Computed values

r2SCAN+U gives monoclinic BaCu$_{2}$O$_{10}$PtSr$_{2}$Y$_{2}$ (No. 8) (remark: without LO-TO splitting) a top optical phonon of 652 cm-1. PET-OMat-S+D3(BJ) (machine-learned potential) gives Rb2HgTe (Fm-3m) (remark: without LO-TO splitting) a top optical phonon of 83 cm-1. DFT-LDA predicts that AgHSe (Aem2) (remark: without LO-TO splitting) has a top optical phonon of 2241 cm-1. PET-OMAD-S (machine-learned potential) gives cubic AlOSc$_{3}$ (No. 221) (remark: without LO-TO splitting) a top optical phonon of 530 cm-1. HSE06 hybrid DFT gives YScPdCu (F-43m) (remark: without LO-TO splitting) a top optical phonon of 206 cm-1. PET-MAD-S 1.6 (machine-learned potential) predicts that In2Si2S3O3 (P1) (remark: without LO-TO splitting) has a top optical phonon of 842 cm-1. DFT (PBEsol) predicts that NaO3 (P21) (remark: without LO-TO splitting) has a top optical phonon of 1066 cm-1. DFT (PBEsol) predicts that tetragonal silver indium selenide (+1.5% (110) biaxial strain, out-of-plane dimension fixed) (remark: without LO-TO splitting) has a top optical phonon of 194 cm-1. When unstrained AgInSe2 (I-42d) is measured, the highest zone-centre phonon is 219 cm⁻¹ (single crystal, polarised far-infrared reflectivity at room temperature). PET-MAD-S 1.6 (machine-learned potential) gives hexagonal AgCuMg$_{3}$RhY$_{3}$ (No. 174) (remark: without LO-TO splitting) a top optical phonon of 251 cm-1. PET-OMat-S (machine-learned potential) gives tetragonal F$_{2}$K (No. 139) (remark: without LO-TO splitting) a top optical phonon of 441 cm-1. r2SCAN meta-GGA predicts that CdZn2O3 (Imm2) (remark: without LO-TO splitting) has a top optical phonon of 543 cm-1. r2SCAN meta-GGA predicts that orthorhombic Ni$_{2}$W (No. 71) (+2% (001) biaxial strain, out-of-plane dimension fixed) (remark: without LO-TO splitting) has a top optical phonon of 258 cm-1.